Calculated properties

Calculations on BSeF [Pm] with HSE06 yield a theoretical band gap of 4.38 eV.
With r2SCAN, we obtain for AgCu2Br4 [P-42m, no. 111] (at 1 GPa) a theoretical band gap of 0.00 eV.
Calculations on Sr2Ta2O7 [Cmcm, no. 63] (at 5 GPa) with HSE06 yield a theoretical band gap of 4.44 eV. Experiment gives Sr2Ta2O7 (Cmcm) at ambient pressure a band gap of 4.6 eV.
Calculations on BaCo(PO4)2 [C2/m, no. 12] with HSE06 yield a theoretical band gap of 2.10 eV.
Calculations on MoRh2B4 [Immm, no. 71] with r2SCAN yield a theoretical band gap of 0.00 eV.
With HSE06, we obtain for hardystonite (Ca2ZnSi2O7) a theoretical band gap of 5.89 eV.
Calculations on RbLi2BiBr3Cl3 [P1] (+1% biaxial strain in the (100) plane, other dimensions held) with GW (G0W0@r²SCAN) yield a theoretical band gap of 5.74 eV.
With HSE06, we obtain for ZnS [P63mc] (+2.25% uniaxial strain along [1-100], other dimensions held) a theoretical band gap of 3.25 eV. As measured, unstrained ZnS (phase not stated) has a band gap of 3.67 eV.
Calculations on MgAl2O4 spinel [Fd-3m] with an optimally tuned hybrid yield a theoretical band gap of 8.98 eV.
Calculations on HfGeO4 [Cmmm, no. 65] (at 20 GPa) with DD-r²SCANH yield a theoretical band gap of 4.64 eV.
With revTPSS, we obtain for PdNi5 [P-6m2, no. 187] a theoretical band gap of 0.00 eV.
Calculations on Cs2H2FCl3 [Fmm2, no. 42] (+2.4% uniaxial strain along [100]) with PBEsol yield a theoretical band gap of 4.85 eV.
Calculations on ScPdZn2 [Fm-3m] with r2SCAN yield a theoretical band gap of 0.00 eV.
Calculations on LiCu(SO4)(OH) [P21/m, no. 11] with HSE06 yield a theoretical band gap of 4.10 eV.
With HSE06, we obtain for NaSrPS4 [P21/m] a theoretical band gap of 3.45 eV.
Calculations on Tl3LaSm2S6 [C2/m] with r²SCAN+rVV10 (remark: 4f levels left out) yield a theoretical band gap of 1.93 eV.
With HISS, we obtain for CaLa2Ni2 [Cmmm, no. 65] a theoretical band gap of 0.00 eV.
Calculations on Pr6Ti2O6S7 [P21/m, no. 11] with HSE06 (remark: 4f levels left out) yield a theoretical band gap of 2.02 eV.
Calculations on KLiCN2 [P2/c] with HSE06 yield a theoretical band gap of 4.91 eV.
With r2SCAN, we obtain for Ni2CuZn8 [C2/m] a theoretical band gap of 0.00 eV.
Calculations on Ca2Ag3La [P4/mmm] (on the lattice of Ca2Mg3La) with HSEsol+SOC yield a theoretical band gap of 0.00 eV.
With HSE06, we obtain for BaVS3 [Cc, no. 9] a theoretical band gap of 2.10 eV.
With r²SCAN+rVV10, we obtain for CaSnTe2 [R-3m, no. 166] a theoretical band gap of 1.32 eV.
With HSE06, we obtain for ordered In0.2Ga0.8Sb [Imm2, no. 44] (on the lattice of InAl4Sb5) a theoretical band gap of 0.43 eV.